DFT results

formula	symmetry	system	theory	remark	result	measured
Ag1 Ba2 Si1	R3m	-	r2SCAN	doubtful	resistivity from phonons at 300 K (in the basal plane) 30.37 μΩ cm; resistivity from phonons at 300 K (along c) 219.9 μΩ cm; electron-phonon coupling constant λ 0.246; electrons' mean free path at 300 K 13.02 nm	-
RhO2 on InAlP2(110)	-	-	r2SCAN	-	interface energy -4.92 J/m²	-
LaCuOS	P4/nmm	S on O's site, in the growth that favours it most	r2SCAN with HSE06 band edges	-	formation energy with Fermi level at valence band top (charge +2) 2.59 eV; formation energy with Fermi level at valence band top (charge 0) 2.53 eV	-
full-Heusler Co2HfSn	-	-	r2SCAN	-	net magnetic moment 0.5 μB per atom	net moment = 0.502 μB/atom (or 2.15 when corrected for impurity phases, extrapolated to 0 K, by SQUID magnetometry, on an arc-melted, annealed sample)
Bi2 Ca1 Mg1	P4/nmm	-	r2SCAN+rVV10	-	nearest neighbours (Mg–Bi) 2.97 Å; nearest neighbours (Bi–Bi) 3.21 Å; nearest neighbours (Ca–Bi) 3.39 Å	-
Au3 Pd2 Sr1	P6/mmm	-	r2SCAN	-	states at Fermi level with spin-orbit coupling 0.28 per eV per atom	-
Ir1 Si1 Te1	P21/c	mobile holes (h⁺)	HSE06 + spin-orbit coupling	-	Seebeck coefficient at 300 K (doping 1e+18 per cm³) 530 μV/K; Seebeck coefficient at 300 K (doping 1e+19 per cm³) 336 μV/K; Seebeck coefficient at 300 K (doping 1e+20 per cm³) 170 μV/K; Seebeck coefficient at 300 K (doping 1e+21 per cm³) 67 μV/K	-
Co2 Cu3 Ni6	R-3m	-	r2SCAN + spin-orbit coupling	-	orbital moments (spins along c, Co) 0.073 μB; orbital moments (spins along a, Co) 0.072 μB	-
Ca1 Pt1 Si1 Zn2	Imm2	-	r2SCAN	-	colour CIELAB (L*) 82; colour CIELAB (a*) 1; colour CIELAB (b*) 11; colour CIELAB (C*) 11	-
Al1 O6 V1 Y2	P21/c	-	r2SCAN+U	-	electrons per atom (filled shells, Y 4d) 1.2; band centre from the valence band top (filled shells, Y 4d) -4.59 eV; electrons per atom (filled shells, Al 3p) 0.6; band centre from the valence band top (filled shells, Al 3p) -5.64 eV; electrons per atom (filled shells, V 3d) 3.1; band centre from the valence band top (filled shells, V 3d) -2.45 eV	-
Li4GaAl3O8	R-3m	-	r2SCAN	-	electron density of states mass 0.55 m_e; effective density of conduction states at 300 K 1e+19 per cm³; distance to the next conduction band 2.26 eV; hole mass 2.5 m_e; hole density of states mass 10 m_e; effective density of valence states at 300 K 8.5e+20 per cm³	-
Cd1 Pt1 Rb2	Cmcm	-	r2SCAN	-	net magnetic moment 0.0 μB per atom	-
Ag2 Hg1 S2 Se2 Sn1	C2	-	r2SCAN + spin-orbit coupling	The undoped crystal's own electrons and holes change the coefficient by 10 μV/K or more up to 10¹⁸ per cm³ at 300 K, up to 10¹⁹ at 600 K and up to 10²⁰ at 900 K, and the second set's often at heavier doping and lower temperature too. Those values, of which some even have their sign reversed, hang on the gap, and on giving electrons and holes the same relaxation time. r2SCAN usually makes a gap too narrow. HSE06 gives these bands a gap of 0.74 eV	undoped Seebeck coefficient with scattering by density of states (300 K) -315 μV/K; undoped Seebeck coefficient with scattering by density of states (600 K) -146 μV/K; undoped Seebeck coefficient with scattering by density of states (900 K) -97 μV/K	-
Ni1 Sb1 Se1	Pmn21	-	r2SCAN+rVV10	-	density of states within about 0.2 eV of the Fermi level 0.565 states/eV per atom	-
Ag1 Br4 Cs2 Cu1	Fddd	-	r2SCAN+rVV10 shifted to the HSE06 gap	-	onset of direct absorption at 1 per μm 3.68 eV; computed onset above band gap 0.16 eV; onset of direct absorption at 10 per μm 5.35 eV; direct absorption at 589 nm 0.00 per μm; efficiency of an ideal solar cell 0.5 μm thick by direct absorption 0.7 %	-
Cd2 Hg1 S2 Se1	Cmc21	mobile holes (h⁺)	r2SCAN + spin-orbit coupling	The undoped crystal's own electrons and holes change the coefficient by 10 μV/K or more up to 10¹⁸ per cm³ at 900 K, and the second set's often at heavier doping and lower temperature too. Those values hang on the gap, and on giving electrons and holes the same relaxation time. r2SCAN usually makes a gap too narrow. HSE06 gives these bands a gap of 1.34 eV	Seebeck coefficient at 900 K (doping 1e+18 per cm³) 425 μV/K; Seebeck coefficient at 900 K (doping 1e+19 per cm³) 511 μV/K; Seebeck coefficient at 900 K (doping 1e+20 per cm³) 320 μV/K; Seebeck coefficient at 900 K (doping 1e+21 per cm³) 145 μV/K	-
In1 Nb1 Rh2	Fm-3m	-	r2SCAN	-	Curie temperature 149 K; mean field temperature 179 K; Curie Weiss temperature 179 K; magnon bandwidth 387 meV	-
Ag2 Ir1 La4 Ru1	Pm	-	BEEF-vdW	-	volume 28 Å³ per atom	-
In1 Pt2 Sr1	Pmma	-	r2SCAN	-	quadrupole coupling size (In) 286 MHz; highest NQR line (In) 47.7 MHz	-
Cr1 Cu1 Rh1 Se4	Imma	-	r2SCAN	-	net magnetic moment 0.3 μB per atom	Cr1 Cu1 Rh1 Se4 (spinel, Fd-3m): saturation moment per atom = 0.3 μB
SnVSe2	P63/mmc	-	r2SCAN	-	largest spin moment within a sphere 1.22 μB	-
ordered ScZr1.5Ti1.5P2	Pmn21	2 + 2 superlattice	r2SCAN	-	mean distance from Zr to its 5 nearest neighbours 2.727 Å	-
Cu2 Mg1 S4 Si1	I-42m	Ga atom occupying a Si lattice site (Ga_Si), 1 in 4	HSE06	-	computed widest gap near the Fermi level 2.861 eV; computed gap between filled and empty levels 0.000 eV	undoped Cu2 Mg1 S4 Si1 (orthorhombic, Pmn21): band gap = 3.2 eV
Ba2Au4Ga3Si	P-4m2	-	r2SCAN	-	reflectance (450 nm) 60 %; reflectance (550 nm) 65 %; reflectance (633 nm) 62 %; reflectance (650 nm) 61 %	-
cordierite (Mg2Al4Si5O18)	-	interstitial H (H_i)	r2SCAN with HSE06 band edges	-	transition level above valence band (+1/-1) 4.66 eV; transition level below conduction band (+1/-1) 2.06 eV	-
Y2PtAgGa4	Amm2	-	r2SCAN	-	field gradient Vzz (Ag) 2.67 ×10²¹ V/m²	-
Bi1 O6 Ti1 U1	P-31c	-	r2SCAN+U shifted to the HSE06 gap	-	onset of direct absorption at 1 per μm 3.31 eV; computed onset above band gap 0.30 eV; onset of direct absorption at 10 per μm 4.30 eV; direct absorption at 589 nm 0.00 per μm; efficiency of an ideal solar cell 0.5 μm thick by direct absorption 1.3 %	-
shandite Ni3Sn2S2	-	-	r2SCAN	-	states at the Fermi level 0.40 per eV per atom	-
InGa	C2/m	-	r2SCAN	-	interband ε2 (3 eV) 8.4; interband ε2 (5 eV) 2.0	-
Na2 O10 Te2 U1	C2/m	-	r2SCAN	-	formation energy -1.9 eV per atom	-
Ga3 Hf2 Zn1	R-3m	-	PBEsol	-	computed band gap 0.0 eV	-
Cl6 Na1 Tl2 V1	C2/m	-	r2SCAN+U+rVV10	-	electron mass (along b) 4.0 m_e	-